DFT results

cubic Zr3TiS in Pm-3m, cubic by PBEsol+DMFT -> maximum PM-phase persistent d-shell moment 0.521 μ_B, highest instantaneous on-site magnetic moment of the d electrons 1.744 μ_B, quasi-particle mass in units of the bare band mass 1.272
monoclinic Ni2Ru2Ir in P21/m, monoclinic by r²SCAN -> Bader partial charge averaged over Ni sites 0.09 e, Bader partial charge averaged over Ru sites 0.11 e, Bader partial charge averaged over Ir sites -0.41 e
monoclinic MgCu3Zn9 in C2/m, monoclinic by r²SCAN -> main component V_zz of the EFG tensor at Mg 0.21 ×10²¹ V/m², EFG asymmetry (Mg) 0.31, absolute value of eQV_zz/h at the magnesium nucleus 1.02 MHz, highest zero-field quadrupole resonance frequency of the Mg nuclei 0.300 MHz
monoclinic ordered CuGaSe1.5S0.5 in C2, monoclinic, Cu 2p3/2 level by HSE -> binding energy E_B (E_VBM = 0) 929.64 eV
Ni3Ti-type TiPd3 by r²SCAN -> titanium 3d occupation number per atom 2.6, E_F-referenced center of mass of the occupied Ti 3d partial DOS -2.88 eV, palladium 4d occupation number per atom 9.3, E_F-referenced center of mass of the occupied Pd 4d partial DOS -3.60 eV
rhombohedral DyAgO2 in R-3m, rhombohedral by G0W0@r2SCAN (remark: 4f levels left out) -> minimum direct gap from r²SCAN-based G₀W₀ 4.62 eV, smallest vertical gap minus band gap by single-shot GW on r2SCAN orbitals 0.40 eV
orthorhombic Sr3SnOS4 in Pca21, orthorhombic, NM calculation by r²SCAN -> average volume per atom 24.6 Å³/atom
orthorhombic SrCuCo2F8 in Cmmm, orthorhombic by GGA-PBEsol -> average volume per atom 13.3 Å³/atom
trigonal GaSnAsO6 in P-31c, trigonal, absolute temperature 600 K by r²SCAN -> ω at 50% κ_ph accumulation (100 nm grains) 108 cm⁻¹, ω at 90% κ_ph accumulation (100 nm grains) 271 cm⁻¹
tetragonal BaInGa3 in I-4m2, tetragonal by vdW-DF2 -> average volume per atom 29.3 Å³/atom
tetragonal TiNi6Zn in P4/mmm, tetragonal by r²SCAN -> ρ 8.64 g/cm^3, signed distance to the hull of all other phases (positive above) 5 meV atom⁻¹, cohesive energy per atom 4.53 eV/atom, density of states at the Fermi energy 0.68 per eV per atom
CaFe2O4-type NaTi2O4 by r²SCAN -> average volume per atom 10.4 Å³/atom [measured: volume = 10.51 Å³/atom (diffraction)]
MgGa2SnO6 in R3, neutral Mg vacancy, 40-atom cell by SOGGA -> net magnetic moment of the simulation cell (spin only) 2 μ_B, largest local spin magnetic moment μ_spin 0.286 μ_B
tetragonal Li2InBr3 in P-4m2, tetragonal, at p = 4 GPa by GGA-PBEsol -> lowest zone-center optical phonon frequency (negative if imaginary) 26.06 cm⁻¹, mean high-frequency relative permittivity 4.543, orientationally averaged refractive index in the long-wavelength limit 2.131, refractive index difference n_e − n_o -0.167
monoclinic Ta4Nb3Au2 in C2/m, monoclinic by r²SCAN -> modulus of elasticity in shear 63.5 GPa, modulus of elasticity in tension 172 GPa, Poisson's ratio (μ) 0.35, ρ 14.5 g/cm^3, bulk modulus under hydrostatic loading 196 GPa, universal anisotropy factor A_U 0.58
zinc-blende BeSe by HLE16 -> mean high-frequency relative permittivity 5.073, orientationally averaged refractive index in the long-wavelength limit 2.252, refractive index difference n_e − n_o 0.000 [measured: electronic permittivity = 6.1]
orthorhombic CsLuCdTe3 in Cmcm, orthorhombic by HSE -> high-frequency relative permittivity 5.94, refractive index 2.44, birefringence magnitude 0.399, below-gap reflectance 0.175, electronic dipole polarizability 32.2 Å³ per formula unit
rhombohedral In3TeSe3 in R-3, rhombohedral, absolute temperature 300 K by r2SCAN+rVV10 -> median group speed of heat-carrying modes in the direction of poorest heat conduction 1.3 km/s, median phonon scattering time for heat-carrying modes in the direction of poorest heat conduction 51 ps
monoclinic TlNp2Cl7 in C2/m, monoclinic by r2SCAN+U -> main component V_zz of the EFG tensor at Tl -13.1 ×10²¹ V/m², EFG asymmetry (Tl) 0.83
Pd9SnSb2 in P4/mmm by r²SCAN -> single-crystal elastic constant C11 214 GPa, single-crystal elastic constant C12 132 GPa, single-crystal elastic constant C13 135 GPa, single-crystal elastic constant C33 214 GPa, single-crystal elastic constant C44 54.5 GPa, single-crystal elastic constant C66 54.7 GPa
orthorhombic Sr3Rh2Zn9 in Immm, orthorhombic by r²SCAN -> reflectivity for light of wavelength 450 nm 53 %, reflectivity for light of wavelength 550 nm 64 %, reflectivity for light of wavelength 633 nm 66 %, reflectivity for light of wavelength 650 nm 66 %
tetragonal ThTiAsO in P4/nmm, tetragonal by r²SCAN -> main component V_zz of the EFG tensor at O 0.76 ×10²¹ V/m², EFG asymmetry (O) 0.09, absolute value of eQV_zz/h at the oxygen nucleus 0.474 MHz, highest zero-field quadrupole resonance frequency of the O nuclei 0.142 MHz
Cm B4C(010) on Pnma SnSe(100) by r2SCAN+rVV10 -> minimum atom–atom distance between film and substrate 1.97 Å
Ti5Co6Pd in Cmmm by r²SCAN -> modulus of elasticity in shear 78.6 GPa, modulus of elasticity in tension 204 GPa, Poisson's ratio (μ) 0.30, ρ 7.38 g/cm^3, bulk modulus under hydrostatic loading 168 GPa, universal anisotropy factor A_U 0.38